r²SCAN predicts that an Al-on-Si substitution neighboring a C-on-Si antisite defect (Al(Si)–C(Si)) in 3C-SiC has a lowest calculated energy vs. the NN pair (charge -1, separation 4.36 Å) of 0.00 eV.
HSE06 + SOC gives p-type conduction in Mg6Sn2Si [Immm, no. 71] a thermoelectric power at 900 K and a carrier density of 1e+18 cm⁻³ of -105 μV K⁻¹, a thermoelectric power at 900 K and a carrier density of 1e+19 cm⁻³ of -17 μV K⁻¹, a thermoelectric power at 900 K and a carrier density of 1e+20 cm⁻³ of 216 μV K⁻¹ and a thermoelectric power at 900 K and a carrier density of 1e+21 cm⁻³ of 96 μV K⁻¹.
HSE predicts that LuNiO3 perovskite (010) [P21/c, no. 14] (outermost layer 2 O, subsurface Lu, from the bulk band edges) has a surface electron affinity χ of 5.31 eV.
r2SCAN + SOC gives Tl2CaBr8 [C2/m] a valence-band spin splitting of 0.00 meV, a VB spin-splitting coefficient α of 0.00 eV Å, a spin-orbit-induced spin splitting in the conduction band of 0.00 meV and a spin-splitting parameter α of the conduction band of 0.00 eV Å.
r²SCAN gives CdHg3Te4 [R3m, no. 160] (remark: doubtful) an orientation-averaged phonon thermal conductivity at 300 K of 1.022 W/mK, a κL,c(300 K) of 0.796 W/mK and an orientation-averaged phonon thermal conductivity at 300 K for isotopically pure material of 1.026 W/mK.
vdW-DF-cx gives Ca4ZnS5 [R-3m, no. 166] (fixed Ca4ZnSe5 cell) a theoretical VBM–CBM gap of 2.20 eV.
In the lab, Th3As4 (I-43d) shows a band gap of 0.43 eV (experimental value quoted from the Gmelin handbook). HSE predicts that Th3As4 [I-43d, no. 220] has a theoretical VBM–CBM gap of 0.59 eV.
HSE06 + SOC predicts that electrons in the conduction band of CdP2 [I4122, no. 98] has a maximum power factor divided by relaxation time at 600 K with a Seebeck coefficient magnitude of at least 100 μV/K of 14 ×10¹⁰ W/(m K² s) and a maximum power factor divided by relaxation time at 900 K with a Seebeck coefficient magnitude of at least 100 μV/K of 32 ×10¹⁰ W/(m K² s).